Simulation summary

Task: estimate the HSE06+D3(BJ) result for 2H-SiC (space group P63mc) (external pressure of 6 GPa).
Answer: calculated band gap 3.1 eV
In the lab, SiC (P63mc) at ambient pressure shows a band gap of 3.33 eV (optical).

Task: estimate the r²SCAN+rVV10 result for α-GeTe (space group R3m).
Answer: density 6.12 g/cm³ and cohesive energy 3.33 eV/atom
As measured, it has a density of 6.14 g/cm³ and a cohesive energy of 589 kJ/mol, or 3.05 eV per atom (heats of formation).

Task: estimate the DFT-r2SCAN result for Sc2Co2Pb (space group P4/mbm) (spin-restricted).
Answer: density 8.00 g/cm³, cohesive energy 4.19 eV/atom and states at Fermi level 0.86 per eV per atom

Task: estimate the DFT-PBEsol result for SrCd2As2 (space group P-3m1).
Answer: volume 25 Å³/atom

Task: estimate the HSE06+D3 result for Bi3TeBr7 (space group P3).
Answer: volume 34 Å³/atom

Task: estimate the r²SCAN+U result for CuNiO2 (space group P4/mmm).
Answer: density 6.99 g/cm³, energy above competing phases 95 meV/atom and states at Fermi level 0.35 per eV per atom

Q: What does DFT-PBE give for KCuTe (space group I4/mmm)?
A: The net moment is 0.0 μB/atom.

Task: estimate the rev-vdW-DF2 result for fluorite-type SnO2.
Answer: volume 11 Å³/atom
Experimentally, SnO2 (P42/mnm) has a volume of 11.91 Å³/atom (diffraction).

Q: What does DFT-r2SCAN give for Sc3Co4As4 (space group Immm)?
A: The energy of formation is -0.8 eV/atom.

Task: estimate the DFT-r2SCAN result for NiCuZn (space group P4mm).
Answer: phonon-limited resistivity at 300 K 4 μΩ cm

Task: estimate the r²SCAN+rVV10 result for 1T-CrTe2 (space group P-3m1) (remark: the magnetic order is undecided).
Answer: net moment 0.9 μB/atom
Experiment gives CrTe2 (P-3m1) a saturation moment per atom of 0.5667 μB.

Q: What does isotropic Eliashberg theory in PBEsol give for MoTcRh2 (space group I-4m2)?
A: The superconducting temperature by isotropic Eliashberg theory is 8.3 K.

Task: estimate the DFT-r2SCAN result for CeIr2Al5 (space group Immm).
Answer: energy of formation -0.8 eV/atom

Task: estimate the DFT-r2SCAN result for MnB4O7 (space group F-43m).
Answer: energy of formation -2.3 eV/atom

Task: estimate the DD-r²SCANH with spin-orbit coupling result for HfTa2O6F2 (space group Cm).
Answer: calculated band gap 5.7 eV

Q: What does DFT-HSE06 give for GaAl2N3 (space group P3m1) (-3% (0001) biaxial strain)?
A: The calculated band gap is 4.1 eV.
As measured, GaAl2N3 (alloy, P63mc) has a band gap of 4.87 eV (film, optical transmittance and reflectance).

Q: What does DFT-PBE give for BePO2F3 (space group I212121)?
A: The calculated least direct gap is 6.44 eV.

Q: What does DFT-r2SCAN give for K2NbH6 (space group P-62m)?
A: The volume is 12 Å³/atom.

Task: estimate the r²SCAN+rVV10 result for Tl2SiF6 (space group P-3m1).
Answer: net moment 0.0 μB/atom

Task: estimate the DFT-PBE result for TiMoSiC (space group P63mc) (at the lattice parameters of TiMoAlC).
Answer: density of states within about 0.2 eV of the Fermi level 0.575 states/eV per atom

Q: What does DFT-r2SCAN give for KCdSn3 (space group I4mm)?
A: The energy of formation is -0.2 eV/atom.

Q: What does DFT-r2SCAN give for LaMn2GeN (space group Cmcm)?
A: The density is 6.69 g/cm³, the energy above competing phases is -105 meV/atom and the cohesive energy is 4.70 eV/atom.

Q: What does DFT-r2SCAN give for Ta2WRu (space group Fm-3m)?
A: The density is 16.56 g/cm³, the energy above competing phases is -17 meV/atom, the cohesive energy is 7.87 eV/atom and the states at Fermi level is 0.25 per eV per atom.

Q: What does r²SCAN+D4 give for W2MoSe4S2 (space group P3m1) (remark: or more)?
A: The electron mass in the heaviest direction is 50 mₑ and the hole mass in the heaviest direction is 50 mₑ.